Pt4YCaSi4(001) (P4mm), top layer a half-occupied layer of Ca, then Pt | DFT-r2SCAN | electron work function 2.41 eV
MoNb2Te6 (C2/m) | r2SCAN+rVV10 | total solar absorptance of an opaque surface 60 % | daylight transmittance of a 10 nm film 30 % | hyperbolic spectral bandwidth Δ(ħω) 0.00 eV | mean ε2 over 800–2500 nm (interband only, no Drude term) 12
hexagonal-diamond Ge (P63/mmc), holes | r2SCAN with spin–orbit coupling (remark: The undoped crystal's own electrons and holes change the coefficient by 10 μV/K or more up to 10¹⁹ per cm³ at 300 K, up to 10¹⁹ at 600 K and up to 10²⁰ at 900 K, and the second set's often at heavier doping and lower temperature too. Those values, of which some even have their sign reversed, hang on the gap, and on giving electrons and holes the same relaxation time. r2SCAN can close a real gap. HSE06 gives these bands a gap of 0.29 eV) | maximum PF/τ at 300 K with a Seebeck coefficient of at least 100 μV/K in magnitude 2.6 ×10¹⁰ W/(m K² s) | maximum PF/τ at 600 K with a Seebeck coefficient of at least 100 μV/K in magnitude 10 ×10¹⁰ W/(m K² s) | maximum PF/τ at 900 K with a Seebeck coefficient of at least 100 μV/K in magnitude 22 ×10¹⁰ W/(m K² s)
tin(IV) sulfite (P21/c) | DFT-r2SCAN | crystallographic density Dx 3.59 g/cm³
SiO2(10-10) (P3221) on top of RuAl(110) (Pm-3m) | r2SCAN+rVV10 (remark: this method missed its lab check) | out-of-plane electronic dielectric constant of the film 2.43
La4SiO8 (Pnma), C on O's site, site 4c at 0.34 0.25 0.76 | r2SCAN with HSE06 band edges (remark: further charges may be stable) | transition level ε(−1/−2) measured from the VBM 3.49 eV | transition level ε(−1/−2) measured down from the CBM 2.21 eV
ZrGe(110) (Pnma) on top of Bi2Al4O9(010) (Pbam) | r2SCAN+rVV10 (remark: this method failed a lab check: work of separation) | interface separation energy 1.19 J/m^2
Pb2HfMgO6 (F-43m) | AM05 (remark: doubtful) | hole conductivity effective mass (directional harmonic mean) 1.679 m_0
BxFe1−xAs (x = 0.938) (F-43m), random mixed crystal | DFT-r2SCAN | E_form -0.03 eV per atom
4H-silicon carbide, Si–O complex (Si_C–O_i) | DFT-HSE06 (remark: the host may rearrange around Si_C–O_i(+4); Si_C–O_i(+4) may not be converged) | binding energy of the complex (EF at the VBM, positive means attraction) 3.22 eV
Hf3Pt12Zn (P4/mmm) | DFT-r2SCAN | DOS at EF with SOC 0.45 per eV per atom | cohesion energy calculated with SO coupling 6.03 eV per atom
TiSi2(010) (Cmcm) on top of CuAlTe2(110) (I-42d) | r2SCAN+rVV10 (remark: this method failed a lab check: work of separation) | interface separation energy 1.41 J/m^2
HgSb2 (I41/amd) | r2SCAN+rVV10 | ε1 at 633 nm -26 | imaginary part of the dielectric constant at a wavelength of 633 nm 28
La6As2TeS3 (C2/m) | r2SCAN+rVV10 | S 3p PDOS at EF (states/eV/S atom) 0.045
Re2O13S2 (Pba2) | r2SCAN and r2SCAN+rVV10 (remark: signs depend on the cell's orientation) | lattice contribution to the linear electro-optic coefficient r51 -5.98 pm/V | lattice contribution to the linear electro-optic coefficient r42 -4.84 pm/V | lattice contribution to the linear electro-optic coefficient r23 0.23 pm/V | lattice contribution to the linear electro-optic coefficient r13 0.42 pm/V | lattice contribution to the linear electro-optic coefficient r33 1.34 pm/V
PdWNb6 (I4/mmm) | DFT-r2SCAN | DOS at EF with SOC 0.71 per eV per atom
Ba2Li4GeSi (Pmm2) | DFT-r2SCAN | plasma energy 0.80 eV | RMS Fermi velocity 2.69 ×10⁵ m/s | ρ0λ product 214 ×10⁻¹⁶ Ω m² | minimum plasma energy ħω_p 0.64 eV | highest plasma frequency ωp in any direction 0.99 eV | ρ0λ along the best axis 148 ×10⁻¹⁶ Ω m²
RuMg3Er2 (P4/mmm) | DFT-r2SCAN | stiffness matrix element C11 125 GPa | stiffness matrix element C12 22.5 GPa | stiffness matrix element C13 40.0 GPa | stiffness matrix element C33 57.4 GPa | stiffness matrix element C44 45.8 GPa | stiffness matrix element C66 26.5 GPa
Sr2CoN2 (I4/mmm) | DFT-r2SCAN | largest atomic magnetic moment 2.06 Bohr magnetons | saturation magnetization 0.00 T | energy advantage of parallel spin alignment over the best alternative arrangement -11 meV per magnetic atom
ordered BaS0.5Te0.5 (P4/mmm) | PET-OMAD-S+D3(BJ) (machine-learned potential) | wavenumber of the lowest-lying optical phonon at the Brillouin zone centre (negative if imaginary) 40.23 cm^-1
zinc selenite (Pnma) | DFT-r2SCAN | mean Bader atomic volume of zinc 9.2 Å³ | mean Bader atomic volume of selenium 11.9 Å³ | mean Bader atomic volume of oxygen 12.1 Å³
Nb2Li2SeS3 (P3m1) | DFT-r2SCAN | average on-site force constant of Li 32 N/m | average on-site force constant of Nb 305 N/m | average on-site force constant of Se 176 N/m | average on-site force constant of S 172 N/m
Ga2Pd8Si (C2/m) | DFT-r2SCAN | ρλ figure of merit along the worst transport axis 21.7 ×10⁻¹⁶ Ω m²
HfCoNiZn (F-43m) | DFT-r2SCAN | interband part of Im ε(ω) at a photon energy of 3 eV 10 | interband part of Im ε(ω) at a photon energy of 5 eV 12
NbHf4ScSi4 (P4/m) | DFT-r2SCAN | principal component of the electric field gradient at the scandium site 0.71 ×10²¹ V/m² | EFG asymmetry parameter η at the Sc site 0.00 | abs(CQ) for Sc 3.76 MHz | maximum scandium nuclear quadrupole resonance (NQR) frequency 0.807 MHz | principal component of the electric field gradient at the hafnium site -3.19 ×10²¹ V/m² | EFG asymmetry parameter η at the Hf site 0.99
GaAgSeS (I212121) | DFT-HSE06 | computed min. direct gap 1.83 eV | crystallographic density Dx 5.13 g/cm³ | E_compound − E_competing phases 5 meV atom⁻¹ [observed: GaAgSeS (alloy, I-42d): band gap = 2.33 eV (nanostructure, UV-vis absorption edge extrapolation)]
Co(100) (Fm-3m) on top of ZnAl2Se4(100) (I-4) | r2SCAN+rVV10 | shortest distance across the interface 2.31 Å | interface dipole (ID) -1.50 eV
MnK2H5 (P4/mmm) | DFT-r2SCAN | abs(CQ) for Mn 0.847 MHz | maximum manganese nuclear quadrupole resonance (NQR) frequency 0.254 MHz
Sr3Ni4Ge4 (Immm), (017) surface, ending in Ni over Ni and Ge | DFT-r2SCAN | E_surf 0.85 J/m^2
NaRbS (P4/nmm), substitutional P on the S site | r2SCAN+rVV10 with HSE06 band edges | transition level ε(+2/+1) measured from the VBM 0.04 eV | transition level ε(+2/+1) measured down from the CBM 3.42 eV | transition level ε(+1/0) measured from the VBM 0.63 eV | transition level ε(+1/0) measured down from the CBM 2.84 eV | transition level ε(0/−1) measured from the VBM 2.03 eV | transition level ε(0/−1) measured down from the CBM 1.43 eV
Ir9CoV2 (P4/mmm) | DFT-r2SCAN | ρλ figure of merit along the worst transport axis 24.4 ×10⁻¹⁶ Ω m²
2H-WSe2 (P63/mmc), Nb on W's site next to O on Se's site | DFT-HSE06 | binding energy of the complex (Nb_W′ + O_Se^{×} + h⁺ → (Nb_W-O_Se)^{×}, positive means attraction) 0.34 eV | binding energy of the complex (Nb_W′ + O_Se^{×} → (Nb_W-O_Se)′, positive means attraction) 0.20 eV